Calculated properties

LiAu5 (space group F-43m) | DFT-PBEsol | lowest optical phonon frequency at Γ (imaginary shown as negative) -32.41 cm^-1
thallium-doped SnO with a dopant concentration of 10^18.5 cm⁻³, annealed at 250 °C after growth at 300 °C, an anion share of 1 and a hydrogen partial pressure of 10^−2 bar | r2SCAN (remark: hydrogen from H2 or its compound with the anion, whichever gives it the lower chemical potential) | log₁₀(p/cm⁻³) 19.36 | log₁₀ solid solubility (cm⁻³) 19.32 | supersaturation of the dopant -0.115 eV
Y2Mo3Si4 (space group P21/c) | DFT-r2SCAN | planar-surface α_s 48 % | quasi-static Q_LSPR (−ε_1/ε_2) at 250 nm 0.00 | reflectance R at λ = 250 nm 41 % | light transmittance τ_v of a layer of thickness 10 nm under daylight illumination 24 % | polarization-dependent reflectance difference (250 nm) 3 points | intermediate-to-maximum principal plasma frequency ratio 0.96
Ra2ZnAs2 (space group Ibam) | r2SCAN+rVV10 | formation enthalpy -1.05 eV per atom
InAlP2 (space group P3m1) | DFT-PBEsol | lowest optical phonon frequency at Γ (imaginary shown as negative) 71.85 cm^-1 | lattice thermal conductivity at 300 K, averaged over x, y and z 35.81 W/m-K | lattice thermal conductivity perpendicular to the c axis at 300 K 40.50 W/m-K | lattice thermal conductivity κ_L along c at 300 K 26.42 W/m-K | κ_l,avg (300 K, no isotope scattering) 35.92 W/m-K
ScCrFeSi2 (space group I-4m2), double counting: fixed, kelvin: 600 | PBEsol+DMFT at 600 K with a fixed double counting, paramagnetic | paramagnetic DMFT band gap 0.0 eV | DMFT persistent local moment 1.9 μ_B | DMFT instantaneous local magnetic moment 2.68 μ_B
rock-salt NaBr | DFT-PBEsol | volume per atom 25.9 A^3/atom [expt.: volume = 26.65 Å³/atom (305 K, diffraction)]
CsInSe2 (space group I4/mcm) | DFT-PBEsol | lowest optical phonon frequency at Γ (imaginary shown as negative) 47.00 cm^-1 | average high-frequency dielectric constant 5.608 | mean linear thermal expansivity at 300 K 26.90 ppm/K | linear thermal expansion coefficient perpendicular to the c axis at 300 K 34.05 ppm/K | linear thermal expansion coefficient parallel to the c axis at 300 K 12.60 ppm/K | Grüneisen constant γ at 300 K 1.293